Simulation summary

We ran DFT-PBEsol on Li₃Sc(BO₃)₂ [#14] (compare: elements) and found that its GGA-PBEsol atomic volume is 9.56 Å3/atom and its formation energy calculated with the PBEsol functional is -2.648 eV per atom. In experiments on Li3Sc(BO3)2 (P21/c), the volume is 9.69 Å³/atom (293 K, diffraction).